First-principles data

We ran r2SCAN on Ga6PdY (No. 123) and found that its V/N is 18 Å³ per atom.
When GeV2O6 (No. 2) (at 600 K) is calculated with r2SCAN+U, the a-axis lattice thermal conductivity of a single 100 nm grain is 8.5 W m⁻¹ K⁻¹, the lattice contribution to the thermal conductivity along b within one grain of size 100 nm is 3.5 W m⁻¹ K⁻¹ and the phonon thermal conductivity in the c direction inside one 100 nm grain is 4.1 W m⁻¹ K⁻¹.
When FeCs2Se2 (No. 72) is calculated with r2SCAN+rVV10, the me* is 2.30 mₑ.
When Mo(110) bonded to rutile-type ZnF2(110) is calculated with r2SCAN+rVV10 with HSE06 band edges, the φBn is 1.71 eV.
When Cu4CaP2 (No. 14) is calculated with r2SCAN, the crystallographic density Dx is 5.71 g/cm3, the signed distance to the hull of all other phases (positive above) is 34 meV/atom, the cohesive energy (E_coh) is 3.97 eV/atom and the N(EF) is 0.20 per eV per atom.
When Au2ZnGa2 (P-3m1) is calculated with r2SCAN, the Ga NQCC (absolute value) is 18.8 MHz and the position of the highest-frequency peak in the gallium NQR spectrum is 9.38 MHz.
We ran HSE06 on Mg2AgCs3Br9 (No. 164) and found that its computed Eg is 0.0 eV.
When spinel zinc thiochromite (No. 227) is calculated with r2SCAN, the V/N is 18 Å³ per atom. As measured, it has a volume of 17.72 Å³/atom (diffraction).
We ran r2SCAN on AlNiCoV (No. 216) and found that its formation energy from the elements is -0.4 eV/atom.
When Nb4BBi2 (No. 87) is calculated with r2SCAN, the density of states at the Fermi level is 0.31 per eV per atom.
We ran r2SCAN on W6InO6 (No. 162) and found that its formation energy from the elements is -1.4 eV/atom.
We ran HSE06 on the inner-shell 3d5/2 electrons of Te atoms in ordered GeTe0.25Se0.75 (No. 160) and found that its binding energy EB (E_VBM = 0) is 569.74 eV.
When H4Pb2CuO4Br2 (No. 99) (on the lattice of H4Pb2CuO4Cl2) is calculated with r2SCAN, the net magnetic moment μ is 0.1 μB per atom.
When ZrHf2C3 (No. 164) is calculated with r2SCAN, the linear strain along a (%) per 1% increase in volume is 0.34 and the percent c-axis strain at 1% volumetric strain is 0.33.
When Ga2BiO4 (No. 141) is calculated with r2SCAN, the smallest principal plasma frequency ħω_p is 0.24 eV, the median-to-maximum ratio of the plasma frequencies along the three principal axes is 1, the total solar absorptance of a smooth, flat surface is 55 %, the T_vis (daylight, 10 nm thick film) is 96 %, the −Re(ε)/Im(ε) at a wavelength of 633 nm is 0.00 and the reflectivity at 633 nm is 47 %.
We ran r2SCAN with HSE06 band edges on a nitrogen-for-oxygen substitution in Zn3O(SO4)2 (zinc oxysulfate) (No. 11) (site 2e at 0.13 0.25 0.01) and found that its ZPL position for electron capture by a center of charge 0 is 3.67 eV, its lattice relaxation energy for electron capture by the 0 charge state is 1.09 eV, its avg. phonon energy (e⁻ capture at q = 0) is 65 meV, its S (Huang–Rhys, lower bound) for e⁻ capture at q = 0 is 16.8 and its free-to-bound emission peak (radiative electron capture, initial q = 0) is 2.58 eV.
When Al2PdZr (No. 62) is calculated with r2SCAN, the width of the hyperbolic region is 0.00 eV and the average imaginary part of the interband relative permittivity (800–2500 nm) is 34.
When Pd2ScCaAs2 (No. 164) is calculated with PBEsol+SOC, the computed Eg is 0.0 eV.
When La3Cu2Sn4 (C2/m) is calculated with r2SCAN, the plasma frequency ωp is 2.64 eV, the rms Fermi velocity ⟨v_F²⟩^(1/2) is 4.50 ×10⁵ m/s, the λ × ρ0 is 33.1 ×10⁻¹⁶ Ω m², the smallest principal plasma frequency is 2.14 eV, the plasma frequency along the direction where it is highest is 2.94 eV and the resistivity scaling figure of merit ρλ for the best axis is 26.9 ×10⁻¹⁶ Ω m².
When Gd(C2O4)Cl·3H2O (P21/c) is calculated with r2SCAN+rVV10, the principal component of the electric field gradient at the gadolinium site is 11.0 ×10²¹ V/m², the asymmetry parameter of the electric field gradient at Gd is 0.90, the Gd NQCC (absolute value) is 338 MHz, the position of the highest-frequency peak in the gadolinium NQR spectrum is 191 MHz, the principal component of the electric field gradient at the chlorine site is 0.88 ×10²¹ V/m² and the asymmetry parameter of the electric field gradient at Cl is 0.95.
We ran r2SCAN on Au4Pd3Sr2 (No. 69) and found that its principal component of the electric field gradient at the strontium site is 4.70 ×10²¹ V/m², its asymmetry parameter of the electric field gradient at Sr is 0.11, its Sr NQCC (absolute value) is 34.6 MHz and its position of the highest-frequency peak in the strontium NQR spectrum is 5.77 MHz.
When GaMg3N (No. 221) is calculated with r2SCAN (remark: without scattering by electrons; metallic, and in good metals electrons carry most of the heat; the lattice part leaves out scattering by electrons, so may be too high), the electronic thermal conductivity LσT at 300 K (Wiedemann–Franz) is 55.00 W m⁻¹ K⁻¹, the lattice contribution to the thermal conductivity along a at 300 K (Boltzmann transport, r2SCAN functional) is 7.96 W m⁻¹ K⁻¹, the component of the lattice thermal conductivity tensor along b at 300 K (DFT-r2SCAN, BTE) is 7.96 W m⁻¹ K⁻¹, the κL along c at 300 K (r2SCAN-BTE) is 7.96 W m⁻¹ K⁻¹, the average lattice thermal conductivity κL at 300 K without isotope scattering (Boltzmann transport equation, r2SCAN) is 8.30 W m⁻¹ K⁻¹ and the lattice thermal conductivity along the most conductive direction at 300 K (BTE, r2SCAN) is 7.96 W m⁻¹ K⁻¹.
When Hf2N2S (Immm) is calculated with r2SCAN, the constant-volume specific heat capacity at 298 K is 0.235 J/(g K).
When AgFeBaP (No. 129) is calculated with r2SCAN, the net magnetic moment μ is 0.0 μB per atom.
When Mg6LaSr5 (No. 71) is calculated with r2SCAN, the imaginary part of the interband dielectric function at 3 eV is 5.8 and the imaginary part of the interband dielectric function at 5 eV is 1.9.
When AgHBr (Fmmm) is calculated with r2SCAN+rVV10, the hole effective mass along the b axis is 2.6 mₑ, the hole effective mass along a is 2.9 mₑ and the m*h,∥c is 3.6 mₑ.
We ran r2SCAN on AlFeCo2 (No. 123) and found that its mean Bader charge on cobalt atoms is -1.10 e, its mean Bader charge on iron atoms is 0.24 e and its mean Bader charge on aluminum atoms is 1.96 e.
We ran r2SCAN on GaCuZrSc (No. 216) and found that its magnetic polarization J is 0.16 T and its spin polarization at the Fermi level is -37 %.
We ran r2SCAN+rVV10 on NbCs2Cl4F2 (No. 139) and found that its basal-plane hole effective mass is 32 mₑ and its m*h,∥c is 30 mₑ.
We ran r2SCAN+rVV10 on stannite ZnCu2GeTe4 and found that its square root of the per-axis mean-square displacement (MSD) of Cu at 298 K is 0.126 Å, its square root of the per-axis mean-square displacement (MSD) of Zn at 298 K is 0.122 Å, its square root of the per-axis mean-square displacement (MSD) of Ge at 298 K is 0.100 Å and its square root of the per-axis mean-square displacement (MSD) of Te at 298 K is 0.103 Å.
When Ag3MnP2O8 (No. 2) is calculated with r2SCAN+U, the minimum phosphorus–oxygen bond distance d_min is 1.52 Å, the minimum manganese–oxygen bond distance d_min is 1.91 Å and the minimum silver–oxygen bond distance d_min is 2.17 Å.
When PuCuBr5 (No. 15) is calculated with r2SCAN+U+rVV10, the centroid of the occupied Br 4p PDOS (E_VBM = 0) is -2.27 eV.